DFT results

FeV2 (space group Fmmm) by GGA-PBEsol -> volume per atom 11.9 A^3/atom
MgCd3S3Se (space group Pmmm) by r²SCAN -> volume per atom 20.4 A^3/atom
OsAg3Cl2F6 (space group C2/m) by r²SCAN -> volume per atom 17.8 A^3/atom
InSbTe3 (space group Cm) by BEEF-vdW (remark: doubtful: this method may have relaxed the cell to another structure than the given one) -> volume per atom 35.1 A^3/atom
RbTlSe2 (space group I4/mcm) by r2SCAN+rVV10 -> volume per atom 30.5 A^3/atom
wurtzite MgTe by PET-MAD-S 1.6 (machine-learned potential) -> volume per atom 33.8 A^3/atom [experiment: volume 33.00 Å³/atom (diffraction)]
Mo5O14Cl2 (space group Cm) by r2SCAN+rVV10 -> volume per atom 14.6 A^3/atom
ZrCu4S4 (space group I-42m), (110) in-plane biaxial strain of -0.8% by r2SCAN+D3(BJ) -> volume per atom 17.8 A^3/atom
C7H9NO2S (space group P1), under an applied pressure of 3 GPa by HSE06+D3 -> volume per atom 8.3 A^3/atom [experiment: C7H9NO2S (P1) at ambient pressure: volume 10.14 Å³/atom (295 K, diffraction)]
CdSiP2 chalcopyrite by r2SCAN+D3(BJ) -> volume per atom 20.9 A^3/atom
Ga2PdLu (space group Cmcm) by r²SCAN -> volume per atom 17.6 A^3/atom
CuTiSc2 (space group P4/mmm), ε_[001] = -0.5%, uniaxial by r²SCAN -> volume per atom 18.9 A^3/atom
ordered Hg0.5Zn0.5Te (space group P6_3mc) by r²SCAN -> volume per atom 31.8 A^3/atom
Fe2CaSi2 (space group I4/mmm), ε_[001] = -2%, uniaxial by HSE (remark: doubtful) -> volume per atom 15.4 A^3/atom
MoNb4Ta (space group Cmmm), ε_[100] = +2%, uniaxial by PET-OMAD-S (machine-learned potential) -> volume per atom 17.2 A^3/atom
MnZn4Te5 (space group I-4) by r2SCAN+rVV10 -> volume per atom 28.7 A^3/atom